| Formula | Space group | System | experiment | Theory | Remark | Result |
|---|---|---|---|---|---|---|
| monoclinic Li3Sm2DyTe6 (lithium samarium dysprosium telluride) | C2/m, no. 12 | - | - | r2SCAN+rVV10 | 4f levels left out | calculated smallest valence-to-conduction band separation at the same k-point 1.77 eV; calculated fundamental gap including spin–orbit effects 0.84 eV; calculated lowest direct bandgap including spin-orbit interaction 1.67 eV |
| foordite (SnNb2O6) | - | on the r2SCAN structure | - | CAM-B3LYP | - | calculated smallest valence-to-conduction band separation at the same k-point 5.51 eV |
| IrAs3 | Im-3 | - | - | HSEsol | - | calculated smallest valence-to-conduction band separation at the same k-point 0.91 eV |
| chalcopyrite AgAlS2 | - | - | band gap 3.13 eV (single crystal, room-temperature gap) | HSE06 | - | calculated smallest valence-to-conduction band separation at the same k-point 3.21 eV |
| Na2BaMg(PO4)2 | P-3 | - | - | HSE06 | - | calculated smallest valence-to-conduction band separation at the same k-point 7.37 eV |
| rhombohedral BaNiF6 (barium nickel fluoride) | R-3m, no. 166 | - | - | HSE06 | - | calculated smallest valence-to-conduction band separation at the same k-point 4.07 eV |
| triclinic Ca(HSeO3)2·H2O | P-1, no. 2 | - | - | HSE06 | - | calculated smallest valence-to-conduction band separation at the same k-point 5.92 eV; calculated fundamental gap including spin–orbit effects 5.85 eV |
| CsRbPdSe2 | Imm2 | - | - | HSE06 | - | calculated smallest valence-to-conduction band separation at the same k-point 2.46 eV; calculated fundamental gap including spin–orbit effects 1.80 eV |
| rhombohedral ordered ZnTe0.5Se0.5 | R3m, no. 160 | - | ZnTe0.5Se0.5 (alloy, F-43m): band gap 2.12 eV, band gap 2.3 eV | HSE06 | - | calculated smallest valence-to-conduction band separation at the same k-point 1.55 eV; calculated fundamental gap including spin–orbit effects 1.26 eV |
| tetragonal FeAl3N4 (iron aluminum nitride) | P-42m, no. 111 | - | - | HSE06 | - | calculated smallest valence-to-conduction band separation at the same k-point 2.47 eV |
| triclinic Mn3Fe2V(PO4)6 | P1, no. 1 | - | - | HSE06 | - | calculated smallest valence-to-conduction band separation at the same k-point 2.27 eV |
| tetragonal ZnCN2 | I-42d, no. 122 | - | - | HSE06 | - | calculated smallest valence-to-conduction band separation at the same k-point 5.34 eV |
| orthorhombic K-Zn-Bi compound K4ZnBi2 | C2221, no. 20 | - | - | HSE06 | - | calculated smallest valence-to-conduction band separation at the same k-point 0.91 eV |
| monoclinic C8H10Cl2O4Pb2 | P21/c, no. 14 | - | - | HSE06 | - | calculated smallest valence-to-conduction band separation at the same k-point 4.94 eV; calculated fundamental gap including spin–orbit effects 4.34 eV; calculated lowest direct bandgap including spin-orbit interaction 4.34 eV |
| Mg2GaSbN4 | Pmn21 | - | - | HSE06 | - | calculated smallest valence-to-conduction band separation at the same k-point 2.64 eV; calculated fundamental gap including spin–orbit effects 2.64 eV |
| hexagonal Li-Ca-Bi compound LiCaBi | P-62m, no. 189 | - | - | HSE06 | - | calculated smallest valence-to-conduction band separation at the same k-point 1.19 eV; calculated fundamental gap including spin–orbit effects 0.61 eV; calculated lowest direct bandgap including spin-orbit interaction 0.61 eV |
| monoclinic La4PdS7 (lanthanum palladium sulfide) | C2/m, no. 12 | - | - | HSE06 | - | calculated smallest valence-to-conduction band separation at the same k-point 0.82 eV; calculated fundamental gap including spin–orbit effects 0.57 eV; calculated lowest direct bandgap including spin-orbit interaction 0.83 eV |
| CuMnVO4 | Cmcm | - | - | HSE06 | - | calculated smallest valence-to-conduction band separation at the same k-point 2.52 eV |
| trigonal InZrI3 (indium zirconium iodide) | P-31m, no. 162 | - | - | HSE06 | - | calculated smallest valence-to-conduction band separation at the same k-point 1.29 eV |
| tetragonal LiAg2VS4 (lithium silver vanadium sulfide) | I-42m, no. 121 | - | - | HSE06 | - | calculated smallest valence-to-conduction band separation at the same k-point 1.55 eV; calculated fundamental gap including spin–orbit effects 1.14 eV |
| triclinic ordered SrSmGa0.75Al0.25O4 | P1, no. 1 | - | - | HSE06 | 4f levels left out | calculated smallest valence-to-conduction band separation at the same k-point 5.44 eV |
| orthorhombic RbGd2AgS4 (rubidium gadolinium silver sulfide) | Cmcm, no. 63 | - | - | r2SCAN+rVV10 | - | calculated smallest valence-to-conduction band separation at the same k-point 1.74 eV |
| Al3RhS6 | R-3 | - | - | HSE06 | - | calculated smallest valence-to-conduction band separation at the same k-point 2.19 eV; calculated fundamental gap including spin–orbit effects 1.95 eV |
| triclinic Na4Sn4(C2O4)3F6 | P-1, no. 2 | - | - | HSE06 | - | calculated smallest valence-to-conduction band separation at the same k-point 3.35 eV; calculated fundamental gap including spin–orbit effects 3.34 eV; calculated lowest direct bandgap including spin-orbit interaction 3.34 eV |